Computed values

## SrTe(100) on a CaO(100) substrate, lattice match 2
r²SCAN+rVV10 with HSE06 band edges results
VBO (SrTe relative to CaO): 1.50 eV
CBO (SrTe relative to CaO): -1.61 eV

## K2Te3 (space group Pnma)
r²SCAN+rVV10 results
ratio of bulk modulus to shear modulus: 1.80
longitudinal sound velocity: 2.74 km/s
transverse sound velocity: 1.55 km/s
average elastic wave velocity vm: 1.72 km/s
T_Debye: 154 K
minimum lattice thermal conductivity κ_min: 0.29 W/mK

## orthorhombic FeS₂
r2SCAN results
a: 4.428 angstrom
length of lattice vector b: 5.401 angstrom
lattice parameter c: 3.380 angstrom
mass density: 4.929 g cm⁻³
nearest-neighbor distance averaged over all atoms: 2.213 angstrom
d_min(Fe–first shell): 2.227 angstrom
observed: a = 4.445, b = 5.425, c = 3.386 Å (diffraction, on the paper's own axes), density = 4.9 g/cm³ (marcasite)

## monoclinic K₃Os₂P₃ (space group P2₁/m, #11)
r2SCAN results
ε1 at 633 nm: 4.4
imaginary permittivity ε″ at 633 nm: 4.7

## CoSi(100)/SnO₂(100) interface
r²SCAN+rVV10 results
minimum interfacial distance: 1.66 angstrom
interface dipole (ID): -1.60 eV

## rhombohedral Ba₄CoRe₂O₁₂ (space group R3̄m, #166), at 300 kelvin
r²SCAN+U results
frequency below which phonons contribute 50% of κL in 100 nm grains: 67 cm-1
frequency below which phonons contribute 90% of κL in 100 nm grains: 341 cm-1

## monoclinic SbAsO₄ (space group C2/c, #15)
HSE06 results
theoretical energy band gap: 3.97 eV

## monoclinic Cs₄Tc₆S₁₃ (space group C2/c, #15)
HSE06 results
theoretical energy band gap: 1.69 eV

## monoclinic Ca₂SmTaO₆ (space group Pc, #7)
r2SCAN results
ΔEf: -3.44 eV per atom

## monoclinic NaFeCl₃ (space group P2₁/m, #11)
HSE06 results
theoretical smallest direct gap: 3.75 eV

## tetragonal CuAu₄ (space group I4/mmm, #139)
r2SCAN results
ΔEf: -0.03 eV per atom

## glassy Fe–Nb–B (78 at.% Fe, 10 at.% Nb and 12 at.% B)
r2SCAN results
remark: a learned potential made the glass
ρ: 7.65 g cm⁻³